{"compound": "Ba2O6RuSc", "space_group": "#225", "observed": "ordered moment = 2.04 μB (for Ru, 3 K, neutron powder diffraction)", "method": "r²SCAN+SOC", "remark": "not the ground state", "largest spin moment on one atom [μB]": 1.984, "largest orbital moment on one atom, in size [μB]": 0.020}
{"compound": "AgFeClBr3", "space_group": "P1", "method": "r²SCAN", "largest spin moment on one atom [μB]": 3.804}